r2SCAN+rVV10 run on monoclinic Rb3PaU2Se6 [C2/m] finished: theoretical Eg = 0.00 eV
RS-DDH run on cubic Fr3IrF6 [Fm-3m], O_i⁰ center, 30-atom simulation cell (remark: doubtful: differences from other cells or methods may come from unequal k-meshes, smearings or other settings) finished: maximum atom-resolved spin moment = 0.956 μ_B
r2SCAN+U shifted to the HSE06 gap run on monoclinic Mo2P4O15 [P21] finished: n (λ = 589 nm, E at 4° to a) = 1.73, refractive index n for 589 nm light polarised almost normal to the a–b plane = 1.81, nb(589 nm) = 1.84
r2SCAN run on Sr4CuGa3 [Pmm2] finished: ratio of absorption cross-section to particle volume for a small sphere suspended in water at wavelengths of 400 to 700 nm = 28 μm²/μm³, ratio of absorption cross-section to particle volume for a small sphere suspended in water at wavelengths of 700 to 1350 nm = 8.2 μm²/μm³
PBEsol run on monoclinic BaSrSc2Se6 [Cm] finished: lowest optical-branch frequency at the BZ center (negative for an imaginary mode) = 53.08 cm^-1, direction-averaged optical dielectric constant = 8.099, directionally averaged long-wavelength refractive index = 2.846
r2SCAN shifted to the HSE06 gap run on CsNb4Cl11 [Pmma] finished: theoretical absorption edge offset above Eg = 0.15 eV, direct absorption edge (α = 10 μm⁻¹) = 1.58 eV, ideal solar conversion efficiency of a 0.5 micron thick PV cell without phonon-assisted absorption = 26.7 %
HSE06 run on CuI(110) [F-43m] deposited on CuAlTe2(110) [I-42d], fit 2 (remark: this method missed its lab check) finished: valence band discontinuity ΔEv (positive if higher in CuI) = -0.03 eV, conduction band discontinuity ΔEc (positive if higher in CuI) = 0.41 eV
r2SCAN run on tetragonal La2Ni4PdGa3 [P-4m2] finished: Vzz(La) = -2.75 ×10²¹ V/m², La-site field-gradient asymmetry parameter = 0.29, absolute value of the nuclear quadrupole coupling constant of lanthanum = 13.7 MHz, highest ν_NQR(La) = 2.91 MHz, Vzz(Pd) = 1.29 ×10²¹ V/m², Pd-site field-gradient asymmetry parameter = 0.00
r2SCAN+rVV10 and r2SCAN run on rhombohedral K4CdP2 [R-3m] finished: electron Fröhlich parameter αe = 1.26, electron polaron binding energy Ep = 29 meV, electron-polaron mass m_pol = 0.36 m_e, αh = 4.07, E_bind of the hole polaron = 96 meV, mean polar LO phonon energy = 22 meV
r2SCAN run on LiTa0.875Nb0.125O3 [R3c], random solid solution finished: average Nb–O nearest-neighbor distance = 2.00 angstrom, average Ta–O nearest-neighbor distance = 1.99 angstrom
GW (G₀W₀@HSE06) run on cubic inverse perovskite Ca3SiO finished: theoretical Eg = 0.82 eV; vs lab value: Ca3SiO (Pnma): band gap 0.87 eV (powder, diffuse reflectance)
r2SCAN+rVV10 run on monoclinic Tl2InP2S7 [C2/m] finished: average volume per atom = 24.8 Å3/atom